DFT results

Crystal, Symmetry, Case, Theory, Result, expt.
Zn4P6ON12, No. 217, -, DFT (r2SCAN), theoretical direct band gap 3.57 eV, -
Al5C3N, P63mc, -, DFT (r2SCAN), formation energy per atom -0.48 eV per atom, -
AlB2-type GdB2, -, -, DFT-PBE, formation energy per atom -0.48 eV per atom, -
BaK3SbTe, No. 187, -, "r2SCAN+rVV10, quasi-harmonic to first order", α_V/3 at 300 K (r2SCAN) 32.5 10⁻⁶/K; thermodynamic Gruneisen parameter γ_th at T = 300 K from the r2SCAN meta-GGA 1.86; thermal pressure coefficient αK_T at 300 K calculated with r²SCAN 2.01 MPa/K, -
Ga2Sc, No. 74, -, DFT (r2SCAN), "ρ_ph(300 K) along the best-conducting direction (r2SCAN) 21.05 micro-ohm cm; resistivity anisotropy ρ_max/ρ_min (r2SCAN) 1.45; phonon-limited resistivity at 77 K from the Ziman formula (r2SCAN) 3.89 micro-ohm cm; phonon-limited temperature coefficient of resistivity α (r2SCAN, 300 K) 0.365 % per K; r2SCAN Drude scattering time τ at 300 K 9.8 fs; Drude plasma frequency calculated with r2SCAN 4.36 eV", -
NaAs4O6I, No. 191, (0001) face, r2SCAN+rVV10, surface ionization potential (semilocal DFT) 6.09 eV; surface EA (semi-local DFT) 3.07 eV, -
Zn2STe, No. 160, under biaxial strain of +1.5% in the (0001) plane, MACE-MPA-0+D3(BJ) (machine-learned potential), atomic volume 24.1 Å³/atom, -
NbS2ICl, C2/m, -, r2SCAN+rVV10, atomic volume 25.5 Å³/atom, -
Mn2CaO4, No. 40, -, r2SCAN+rVV10, density 4.80 g/cm^3; ΔE vs. competing phases 26 meV/atom; cohesive energy E_c 5.46 eV per atom, "Mn2CaO4 (marokite, Pbcm): density = 4.64 g/cm³ (single crystal)"
Ir3Si, Pm-3m, -, DFT-PBEsol, lowest optical phonon frequency at Γ (imaginary shown as negative) 66.41 1/cm, -
VMnCs2Br6, No. 225, -, r2SCAN+U+rVV10, atomic volume 30.5 Å³/atom, -
2H-NbS2, No. 194, -, rev-vdW-DF2, net magnetization 0.00 μ_B/atom, -
BeLiP, No. 62, -, hybrid DFT (HSE06), atomic volume 12.3 Å³/atom, BeLiP (P4/nmm): volume = 13.15 Å³/atom (diffraction)
ZrSbO3F3, No. 146, -, DFT (r2SCAN), density 4.43 g/cm^3; ΔE vs. competing phases 85 meV/atom; cohesive energy E_c 5.21 eV per atom, -
Fe2Co3Cd3O12, No. 230, -, r2SCAN+U, formation energy per atom -1.19 eV per atom, -
Sc3LiO4, No. 221, -, DFT-PBEsol, net magnetization 0.00 μ_B/atom, -